First-principles data

formula  space group  functional  result  expt.
YZrSi (yttrium zirconium silicide)  P4/nmm, No. 129  r2SCAN  Y magnetic moment 0.05 Bohr magnetons; Zr magnetic moment -0.08 Bohr magnetons  -
Heusler Ni2TiGa  Fm-3m  PBE  V/N 12.8 A^3/atom  volume = 12.71 Å³/atom (diffraction)
ZnCrN2 (zinc chromium nitride)  I-42d, No. 122  r2SCAN + SOC  orbital magnetic moment of chromium with spins along c -0.019 Bohr magnetons; Cr orbital moment for magnetization along the a axis -0.023 Bohr magnetons  -
Cs3Fe2F9 (cesium iron fluoride)  P63/mmc, No. 194  r2SCAN+U  density 4.40 g/cc; energy relative to competing phases 0 meV/atom  -